Computed values

Crystal & Space group & System & Functional & Remark & Result & observed \\
\hline
CaCo(SeO$_{4}$)$_{2}$ & R$\bar{3}$ & - & r2SCAN+U & - & Curie temperature 1.0 K; mean field temperature 1.6 K; Curie Weiss temperature 1.6 K; magnon bandwidth 0.40 meV; spin wave stiffness 0.89 meV Å²; exchange stiffness 0.01 pJ/m & - \\
C$_{11}$H$_{18}$O$_{4}$ & P2$_{1}$ & - & r2SCAN+rVV10 & - & electron density of states mass 8.2 m_e; effective density of conduction states at 300 K 5.9e+20 per cm³; distance to the next conduction band 0.01 eV; hole mass 13 m_e; hole density of states mass 8.0 m_e; effective density of valence states at 300 K 5.7e+20 per cm³ & - \\
Mn2WGa & Fm-3m & (100) surface & r2SCAN meta-GGA & - & surface energy 2.02 J/m2 & - \\
KNi$_{2}$S$_{2}$ & I4/mmm & - & HSE06 hybrid DFT & doubtful: it relaxed to a cell whose proportions differ from the given one's by over 8% & volume 18.5 Å³/atom & volume = 18.44 Å³/atom (diffraction) \\